Simulation summary

Compound	Symmetry	System	measured	Functional	Remark	Result
HgZnTe2	I-42d	at 4.5 GPa	-	Stillinger-Weber (force field)	-	mean atomic volume 28.5 Å3/atom
trigonal I₆KLiTe	#149	-	-	r²SCAN+rVV10	-	m_e* in the ab plane 1.5 m0; electron effective mass along the c axis 0.79 m0
RbCdIrI3BrCl2	P1	-	-	GGA-PBEsol	-	electron effective mass m* 1.34 m0
monoclinic ErLiO₁₂P₄	#15	at 600 K	-	r²SCAN	-	cubic force at classical thermal amplitudes (% of harmonic) 18; 100 × τ_4ph⁻¹/τ_total⁻¹ for heat-carrying modes 22; coherence contribution to lattice thermal conductivity in percent 35
rock-salt SrO	Fm-3m	ion: O, by: vacancy, directions: 3	-	r²SCAN (on a learned potential's structures, which DFT didn't relax again where its forces were small, with any size correction from that potential's own relaxations)	-	oxygen vacancy migration energy for three-dimensional diffusion 1.591 eV
delta-YH2	Fm-3m	-	volume = 11.71 Å³/atom (diffraction)	r²SCAN	-	mean atomic volume 11.7 Å3/atom
orthorhombic ScIn₂N₃ (scandium indium nitride)	#71	neutral scandium monovacancy, 30-atom cell	-	MS-B86bl	-	net magnetic moment of the simulation cell (spin only) 2.921 μB; largest local spin magnetic moment μ_spin 0.214 μB
cubic Fr₂LiGdBr₆ (francium lithium gadolinium bromide)	#225	-	-	HSE	-	theoretical E_g 5.11 eV
RbLiSnF6	P312	(11-20) surface, 8.1 Å film	-	HSE12	-	theoretical E_g 5.07 eV
tetragonal intermetallic FePt₄	#87	-	-	r²SCAN	-	real part of the dielectric constant at a wavelength of 633 nm -15; imaginary part of the dielectric function at 633 nm 34
Mg2BN2Cl	Pbca	-	-	r²SCAN	-	rms atomic displacement of magnesium per Cartesian direction at 0 K 0.059 Å; rms atomic displacement of boron per Cartesian direction at 0 K 0.059 Å; rms atomic displacement of nitrogen per Cartesian direction at 0 K 0.057 Å; rms atomic displacement of chlorine per Cartesian direction at 0 K 0.059 Å
cubic MnPuF₆ (manganese plutonium fluoride)	#225	-	-	HSE	-	max abs(m) in Mn atomic spheres 4.20 μB; max abs(m) in Pu atomic spheres 3.64 μB
rhombohedral intermetallic LaSc₃Al₈	#160	-	-	r²SCAN	-	per-atom electron population of the occupied Al(3p) states 2.3; normalized first moment of the occupied Al 3p projected density of states about E_F -3.26 eV
tetragonal HgZnSe₂ (mercury zinc selenide)	#122	selenium on the zinc site, in the growth that favours it most	-	r²SCAN+rVV10 with HSE06 band edges	further charges may be stable	formation energy at the VBM for charge state +2 0.90 eV; formation energy at the VBM for charge state +1 1.12 eV; formation energy at the VBM for charge state 0 1.53 eV
Pnma CoB(210) on I-42d CuInS2(110)	-	-	-	r²SCAN+rVV10	this method failed a lab check: work of separation	ideal work of separation 1.46 J/m^2
tetragonal intermetallic Ti₄MoCu₃	#123	neutral copper monovacancy (next to 6 Cu and 8 Ti), 32-atom cell	-	r²SCAN	doubtful	net magnetic moment of the simulation cell (spin only) 10.05 μB
RhAl4Ge	I41/amd	-	-	r²SCAN	metallic, and in good metals electrons carry most of the heat	B/G 1.94; longitudinal elastic wave velocity (v_l) 6.29 km s⁻¹; transverse elastic wave velocity v_t 3.48 km s⁻¹; average sound velocity 3.87 km s⁻¹; T_D 444 K; minimum lattice contribution to the thermal conductivity 1.1 W m-1 K-1
monoclinic Sr₂Zn₂P₃ (strontium zinc phosphide)	#12	-	-	r²SCAN	-	modulus of rigidity (G) 43.2 GPa; Young's modulus E 105 GPa; negative ratio of transverse to axial strain 0.22; mass per unit volume 4.30 g cm⁻³; B 61.5 GPa; universal elastic anisotropy (A_U) 0.14
tetragonal intermetallic Ti₄MoIr₅	#123	-	-	N12	doubtful: it includes the strain energy of another functional's geometry	ΔE_f -0.69 eV/atom
monoclinic As₂GeMgO₈	#12	-	-	HSE	doubtful: two programs disagree under PBEsol	mean bond length at the As site for 4-fold coordination 1.687 Å
tetragonal intermetallic Sc₃Pd₄In	#123	-	-	r²SCAN	-	elastic tensor component C11 188 GPa; elastic tensor component C12 81.0 GPa; elastic tensor component C13 106 GPa; elastic tensor component C33 155 GPa; elastic tensor component C44 47.5 GPa; elastic tensor component C66 23.5 GPa
orthorhombic CoSi (cobalt silicide)	#62	-	-	SevenNet-0 (machine-learned potential)	-	lowest ω_opt(Γ) (< 0 if imaginary) 119.0 cm-1
tetragonal Pd₁₄AgSb (palladium silver antimonide)	#123	-	-	r²SCAN	-	ΔE_f -0.13 eV/atom
rhombohedral O₂₄P₆Ti₃W	#146	at 300 K	-	r²SCAN	-	lattice thermal conductivity along the c axis 1.3 W m-1 K-1
tetragonal intermetallic Ba₂Ag₃AuIn₄	#115	-	-	r²SCAN	-	per-atom electron population of the occupied Ba(5p) states 6.0; normalized first moment of the occupied Ba 5p projected density of states about E_F -13.80 eV; per-atom electron population of the occupied Ag(4d) states 9.8; normalized first moment of the occupied Ag 4d projected density of states about E_F -5.00 eV; per-atom electron population of the occupied Au(5d) states 9.7; normalized first moment of the occupied Au 5d projected density of states about E_F -4.59 eV
MgO (magnesium oxide)	-	substitutional aluminum impurity at the magnesium site adjacent to a substitutional scandium impurity at the magnesium site	-	HSE	shallow levels aren't counted	highest thermodynamically stable charge state 2 e; minimum stable charge 1 e
(110)-oriented tetragonal intermetallic Ti₃WRu₂ surface	#123	8.7 Å film	-	optB86b-vdW	doubtful: it includes the strain energy of another functional's geometry	E_surf 2.92 J/m^2
Yb5Ru19P12	P-62m	-	-	r²SCAN	-	saturation magnetization 0.062 T; P(E_F) -42 %
tetragonal intermetallic MgAl₄	#87	-	-	r²SCAN	-	ρ(300 K) 3.8 micro-ohm cm
Rb2AsH	Cmcm	-	-	r²SCAN + SOC	-	energy separation of the spin-split valence bands 0.00 meV; k-linear spin-splitting coefficient of the valence band 0.00 eV Å; spin-splitting energy ΔE (CB) 0.00 meV; CB spin-splitting coefficient α 0.00 eV Å
trigonal Sc₂C (scandium carbide)	#164	at 16 GPa	-	r²SCAN	-	volume change -14.01 %
hexagonal MgNi₃B₂ (magnesium nickel boride)	#181	dilute-limit Bi incorporation	-	r²SCAN	it replaces Mg	dissolution enthalpy under solute-saturated conditions 2.01 eV; solute relaxation volume 8.0 Å³ per solute atom